With AM05, we obtain for pyrite FeS2 a modulus of elasticity in shear (isotropic) of 154 GPa, a polycrystalline elastic modulus E of 361 GPa, a Poisson's ratio (polycrystalline average) of 0.171, an elastic stiffness c11 of 460 GPa, an elastic stiffness c12 of 44.8 GPa and an elastic stiffness c13 of 44.8 GPa. Measurements on it find a shear modulus of 125.7 GPa (pyrite, 298 K, Voigt-Reuss-Hill average), a Young's modulus of 299.9 GPa (pyrite), a Poisson's ratio of 0.137 (pyrite), a C11 of 361 GPa (pyrite, single crystal, 298 K) and a C12 of 31 GPa (pyrite, single crystal, 298 K).
Calculations on CaF2 (Fm-3m) with revTPSS yield a modulus of elasticity in shear (isotropic) of 41.7 GPa, a polycrystalline elastic modulus E of 107 GPa, a Poisson's ratio (polycrystalline average) of 0.280, an elastic stiffness c11 of 159 GPa, an elastic stiffness c12 of 41.7 GPa and an elastic stiffness c13 of 41.7 GPa. Experiment gives it a shear modulus of 42.5 GPa (fluorite), a Young's modulus of 103 GPa, a Poisson's ratio of 0.284 (fluorite, 298 K, Hill average of single-crystal constants, pulse ultrasonic), a C11 of 165 GPa (293 K) and a C12 of 44.01 GPa (single crystal).
With rev-vdW-DF2, we obtain for Co3O4 (Fd-3m, No. 227) a modulus of elasticity in shear (isotropic) of 81.6 GPa, a polycrystalline elastic modulus E of 217 GPa, a Poisson's ratio (polycrystalline average) of 0.332, an elastic stiffness c11 of 309 GPa, an elastic stiffness c12 of 168 GPa and an elastic stiffness c13 of 168 GPa. Measurements on Co3O4 (Fd-3m) find a shear modulus of 83.7 GPa (polycrystal, 295 K, resonant ultrasound spectroscopy), a Young's modulus of 219 GPa (polycrystal, 295 K, resonant ultrasound spectroscopy) and a Poisson's ratio of 0.308 (polycrystal, 295 K, resonant ultrasound spectroscopy).
Calculations on ZnWO4 (P2/c, No. 13) with r²SCAN+D3 yield a modulus of elasticity in shear (isotropic) of 59.0 GPa, a polycrystalline elastic modulus E of 158 GPa, a Poisson's ratio (polycrystalline average) of 0.342, an elastic stiffness c11 of 249 GPa, an elastic stiffness c12 of 118 GPa and an elastic stiffness c13 of 128 GPa.
With r²SCAN+rVV10, we obtain for cubic SrF2 (Fm-3m) a modulus of elasticity in shear (isotropic) of 36.1 GPa, a polycrystalline elastic modulus E of 93.8 GPa, a Poisson's ratio (polycrystalline average) of 0.298, an elastic stiffness c11 of 131 GPa, an elastic stiffness c12 of 50.8 GPa and an elastic stiffness c13 of 50.8 GPa. In experiments on it, the shear modulus is 34.95 GPa (fluorite, 298 K, Hill average of single-crystal constants, ultrasonic pulse), the Young's modulus is 89 GPa, the Poisson's ratio is 0.29, the C11 is 124 GPa and the C12 is 44.6 GPa (single crystal, 298 K, adiabatic).
With AM05, we obtain for CrVO4-type InVO4 a modulus of elasticity in shear (isotropic) of 42.2 GPa, a polycrystalline elastic modulus E of 108 GPa, a Poisson's ratio (polycrystalline average) of 0.279, an elastic stiffness c11 of 198 GPa, an elastic stiffness c12 of 63.6 GPa and an elastic stiffness c13 of 69.7 GPa.
With r²SCAN0, we obtain for α-Mg a modulus of elasticity in shear (isotropic) of 27.9 GPa, a polycrystalline elastic modulus E of 68.0 GPa, a Poisson's ratio (polycrystalline average) of 0.217, an elastic stiffness c11 of 75.6 GPa, an elastic stiffness c12 of 24.6 GPa and an elastic stiffness c13 of 19.1 GPa. As measured, it has a shear modulus of 17 GPa (hcp), a Young's modulus of 45 GPa (soft), a Poisson's ratio of 0.291 (A3, 298 K), a C11 of 60 GPa (hcp, single crystal), a C12 of 26.2 GPa (experimental value quoted from the AIP Handbook) and a C13 of 21.7 GPa.